DFT results

rhombohedral Fe3Co3Rh2 [R-3m, rhombohedral]
functional: DFT-r2SCAN
formation energy: -0.1 eV per atom

monoclinic C6H4BrHgNO2 [C2/c, monoclinic]
functional: r2SCAN+rVV10
volume: 12 Å³ per atom
measured: volume 12.73 Å³/atom (293 K, diffraction)

AgIrTeO6 [P-31c], at 300 K
functional: DFT-r2SCAN
lattice thermal conductivity within one 100 nm grain (a): 5.6 W/(m K)
lattice thermal conductivity within one 100 nm grain (b): 5.6 W/(m K)
lattice thermal conductivity within one 100 nm grain (c): 1.2 W/(m K)

orthorhombic Ag5VS4Cl2 [Amm2, orthorhombic]
functional: DFT-r2SCAN
gap slope with pressure: -13.5 meV/GPa
calculated gap slope with log volume: 0.70 eV
calculated least direct gap slope with log volume: 0.70 eV
hydrostatic bulk modulus: 51.9 GPa

crystalline RuTa on amorphous HfSiO4
functional: DFT-r2SCAN
remark: a learned potential made the glass; this method failed its lab check
effective work function: 4.273 eV

orthorhombic RbSrInTe3 [Cmcm, orthorhombic]
functional: r2SCAN+rVV10
volume: 39 Å³ per atom

CaPbTe2 [P4/mmm]
functional: DFT-r2SCAN
hole mass (harmonic mean over directions): 0.142 m_e
shear modulus (Hill average): 24.72 GPa
Young's modulus (Hill average): 61.77 GPa
elastic constant C11: 74.99 GPa
elastic constant C12: 39.46 GPa

cubic Cs2Sr2(CO3)3 [I213, cubic]
functional: r2SCAN+rVV10
density: 4.15 g/cm³
energy above competing phases: 2 meV/atom
cohesive energy: 5.68 eV/atom